Computed values

Within SOGGA11, InGaAl4N5As (space group Cm) is found to have an energy of formation of -0.69 eV per atom.
Within WC, CSi2Ge (space group Pmn2_1) (remark: doubtful: it includes the strain energy of another functional's geometry) is found to have an energy of formation of 0.25 eV per atom.
In experiments on LaBr3 (P63/m), the formation enthalpy is -907.2 kJ/mol. Within RPA, hexagonal LaBr3 (structure relaxed with r2SCAN+rVV10) is found to have an energy of formation of -2.25 eV per atom.
Within PET-MAD-S 1.6 (machine-learned potential), the francium copper silver arsenide Fr3CuAg2As2 (space group C2/m) is found to have an energy of formation of -0.33 eV per atom.
Zn2InGa2 intermetallic (space group I4/mmm) was studied in DFT-r2SCAN, where its energy of formation equals 0.05 eV per atom.
Within MACE-MPA-0 (machine-learned potential), B3N2Sb (space group P3m1) is found to have an energy of formation of 0.13 eV per atom.
Y4RhTe2S (space group P2/m) was studied in r2SCAN+rVV10, where its energy of formation equals -1.55 eV per atom.
Within optB88-vdW, layered perovskite La2Ti2O7 (space group P2_1) is found to have an energy of formation of -3.65 eV per atom.
Within DFT-HSE06, BaSrNi2Si2 (space group Imma) is found to have an energy of formation of -0.48 eV per atom.
Within optB86b-vdW, the magnesium mercury sulfide MgHg2S3 (space group Cmc2_1) (remark: doubtful: it includes the strain energy of another functional's geometry) is found to have an energy of formation of -0.64 eV per atom.
CsZnCuSe2 (space group Cmme) was studied in DFT-PBEsol, where its energy of formation equals -0.69 eV per atom.
Within r2SCAN+rVV10, Sr4AlSb4 (space group P42/nmc) is found to have an energy of formation of -1.05 eV per atom.
Sc3Ru3Ge2Si (space group P-62m) was studied in r2SCAN+SOC (remark: doubtful: it includes the strain energy of another functional's geometry), where its energy of formation equals -0.97 eV per atom.
Within r2SCAN+rVV10, Ag3At2Cl (space group Imm2) is found to have an energy of formation of -0.27 eV per atom.
the scandium hafnium nitride ScHf7N10 (space group Pm) was studied in DFT-r2SCAN, where its energy of formation equals -1.93 eV per atom.
Within SevenNet-l3i5 (machine-learned potential), Mg3IrCu2 intermetallic (space group P-3m1) is found to have an energy of formation of -0.20 eV per atom.
NbSn intermetallic (space group Cmcm) was studied in DFT-r2SCAN, where its energy of formation equals -0.10 eV per atom.
Within DFT-PBEsol, RbTlS (space group P3m1) is found to have an energy of formation of -0.69 eV per atom.
Experimentally, NbSn0.3333 (alloy, Pm-3n) has a formation enthalpy of -21.59 kJ/mol (298 K, Knudsen effusion mass spectrometry at high temperature). Within PET-OMat-S (machine-learned potential), A15 Nb3Sn (space group Pm-3n) is found to have an energy of formation of -0.18 eV per atom.
Pd2AuCu3 (space group P4/mmm) was studied in r2SCAN+rVV10, where its energy of formation equals -0.13 eV per atom.
the cesium rubidium plutonium chloride CsRbPuCl4 (space group I4mm) was studied in r2SCAN+rVV10, where its energy of formation equals -2.26 eV per atom.
Within DFT-r2SCAN, CaAgSeF (space group P4/nmm) is found to have an energy of formation of -2.20 eV per atom.
Within DFT-r2SCAN, Sc2Ni2Si3 (space group Cmcm) is found to have an energy of formation of -0.83 eV per atom.
Within WC, YCuPdIn intermetallic (space group F-43m) (remark: doubtful: it includes the strain energy of another functional's geometry) is found to have an energy of formation of -0.57 eV per atom.